Calculated properties

Crystal; Space group; Theory; Remark; Result; lab value
trolleite (Al₄(PO₄)₃(OH)₃); -; r²SCAN; -; formation energy from the elements -2.60 eV atom⁻¹; -
PtAl₄Si; R3̄m; PBEsol; -; formation energy from the elements -0.45 eV atom⁻¹; -
Tl₂(SH)Br; P2₁/m; r²SCAN+rVV10; -; formation energy from the elements -0.55 eV atom⁻¹; -
Sc₃Zr₃RhTe₂; P6̄2m; r²SCAN; -; "color coordinate L* 78; a* -2; CIE 1976 b* coordinate 6; C*ab 6"; -
KGePo₃; P1̄; r²SCAN+rVV10; -; theoretical band gap 0.40 eV; -
TiCo₃B₂; P6/mmm; r²SCAN; metallic, and in good metals electrons carry most of the heat; "B/G 1.74; longitudinal acoustic velocity 8.06 km/s; speed of sound (transverse waves) 4.60 km/s; average sound speed v_avg 5.11 km/s; θ_Debye 716 K; minimum lattice thermal conductivity κ_min 2.1 W/m·K"; -
ErAgGe; P6̄2m; HSE06; 4f levels left out; theoretical band gap 0.00 eV; band gap 0 eV (metallic, no gap)
CaZnZr2N4; Cmcm; r²SCAN; -; "second-order elastic constant C44 85.0 GPa; second-order elastic constant C55 103 GPa; second-order elastic constant C66 73.8 GPa"; -